r2SCAN+rVV10 gives AuRhTe4 (C2/m) an Au 5d contribution to N(E_F) in states per eV per Au atom of 0.10, a Rh 4d contribution to N(E_F) in states per eV per Rh atom of 0.23, a Te 5s contribution to N(E_F) in states per eV per Te atom of 0.019 and a Te 5p contribution to N(E_F) in states per eV per Te atom of 0.36. r²SCAN gives DyBi2O4I (P4/mmm) a shear elastic modulus of 42.0 GPa, a Young's modulus E of 106 GPa, a ν of 0.26, a volumetric mass density of 8.67 g cm⁻³, a bulk modulus −V(∂P/∂V) of 66.7 GPa and a universal elastic anisotropy index of 1.3. r²SCAN predicts that Tl3CaCd2F9 (P-3m1, trigonal) has a per-atom electron population of the occupied Tl(6s) states of 1.9, a VBM-referenced center of mass of the occupied Tl 6s partial DOS of -1.80 eV, a per-atom electron population of the occupied Tl(6p) states of 0.4, a VBM-referenced center of mass of the occupied Tl 6p partial DOS of -2.08 eV, a per-atom electron population of the occupied Cd(4d) states of 9.9 and a VBM-referenced center of mass of the occupied Cd 4d partial DOS of -4.79 eV. HSE06 predicts that the (100) facet of VOF (P4_12_12, tetragonal) (9.2 Å film) has a net magnetic moment μ of 0.67 μB/atom. r²SCAN predicts that Sc2Ru5AlSi2 (P4/mbm) has a CIELAB lightness L* of 73, a color coordinate a* of -2, a color parameter b* of 0.00 and a C* of 2. MS-B86bl predicts that MoPt3 (P6_3/mmc, hexagonal) has a V/N of 15.0 A^3/atom. r2SCAN+rVV10 shifted to the HSE06 gap gives Fr2PoO3 (P-3, trigonal) a n_o(589 nm) of 1.92 and a RI at 589 nm (along c) of 1.84. r²SCAN predicts that TaMo7 (Pmmm, orthorhombic) has an unscreened Drude plasma energy of 7.60 eV, a minimum Drude plasma frequency over polarization directions of 7.45 eV, a lowest plasmon frequency of 11.08 eV, a fraction of incident sunlight absorbed by an opaque specimen of 34 %, a T_lum (film thickness 10 nm) of 14 % and a hyperbolic bandwidth of 0.00 eV. r²SCAN predicts that the (100) facet of CrPd5As (P4/mmm, tetragonal) (Pd3As termination above CrPd2) has a work function φ of 4.82 eV. HSE06 gives a neutral missing nickel atom in NiCu6Zn (P4/mmm, tetragonal) (32-atom cell) a density of states within about 0.4 eV of the Fermi energy of 0.264 states/eV per atom. r²SCAN gives the (0001) facet of Zr2InN MAX phase (Zr termination above N and, on the other side, In termination above Zr) a surface energy averaged over both terminations of 1.86 J m⁻² and a mean tensile surface stress τ (in-plane average) of 1.7 N/m. r²SCAN predicts that La2Pd4InSn3 (P-4m2, tetragonal) has a reflectance at a wavelength of 450 nm of 30 %, a reflectance at a wavelength of 550 nm of 52 %, a reflectance at a wavelength of 633 nm of 57 % and a reflectance at a wavelength of 650 nm of 57 %. r2SCAN+U gives MnVO4 (C2/m, monoclinic) a net magnetic moment μ of 0.00 μB/atom. r²SCAN predicts that Zr4Nb2Ga3N3 (C2/c) has a mean net atomic charge of Zr from Bader analysis of 1.61 e, a mean net atomic charge of Nb from Bader analysis of 1.07 e, a mean net atomic charge of Ga from Bader analysis of -0.98 e and a mean net atomic charge of N from Bader analysis of -1.88 e. HSE06 predicts that LiErS2 (R-3m, rhombohedral) has an electronic part of the relative permittivity (ε_el) of 5.18, a real part of the refractive index of 2.28, a birefringence Δn of 0.181, a normal-incidence reflectivity from ε_∞ of 0.152 and an α_el of 11.1 Å³ per formula unit. PBEsol gives FrLiHgS2 (I-4m2, tetragonal) a stiffness matrix element C13 of 17.36 GPa, a stiffness matrix element C33 of 41.55 GPa, a stiffness matrix element C44 of 14.97 GPa, a ν_VRH of 0.253, an aggregate compressional wave velocity V_P of 2.814 km s⁻¹ and a speed of sound (shear waves, polycrystal) of 1.619 km s⁻¹. GW (G0W0@PBE) gives half-Heusler YNiSb a calculated bandgap of 0.86 eV. r²SCAN gives RhPd4Pt3 (Pmm2, orthorhombic) an elastic stiffness C44 of 95.1 GPa, an elastic stiffness C55 of 40.8 GPa and an elastic stiffness C66 of 101 GPa. r2SCAN+rVV10 shifted to the HSE06 gap gives Rb2CuBr2Cl4 (I4/mmm, tetragonal) a calculated absorption onset relative to the band gap of 0.51 eV, a direct absorption onset at α = 10 μm⁻¹ of 3.21 eV, a 589 nm absorption coefficient due to k-conserving transitions of 0.29 per μm and an ideal solar cell efficiency for a 0.5 μm thick absorber with direct absorption only of 11.7 %. r2SCAN+rVV10 with HSE06 band edges gives antifluorite Li2O(111)/trigonal Ge2Sb2Te5(0001) a valence-band offset (Li2O minus Ge2Sb2Te5) of -0.782 eV and a conduction-band offset (Li2O minus Ge2Sb2Te5) of 5.55 eV. PBEsol gives In2Ga2PAs3 (P3m1, trigonal) (at 2 GPa) (remark: without LO-TO splitting) a highest optical phonon frequency at Γ of 331 cm⁻¹. r2SCAN+rVV10 predicts that WMoTe2S2 (P-6m2) (at 600 K) has a lattice thermal conductivity κ_L of an individual 100 nm crystallite along the a axis of 15 W/(m·K), a b-axis κ_ph within one 100 nm crystallite of 15 W/(m·K) and an intragranular κ_lat along the c axis (grain size 100 nm) of 0.29 W/(m·K). r²SCAN predicts that La4Ti3O12 (R-3, rhombohedral) has a V/N of 12.3 A^3/atom. Experiment gives it a volume of 12.33 Å³/atom (diffraction). r²SCAN gives CaLaNS (R3m, rhombohedral) a bulk modulus B of 84 GPa.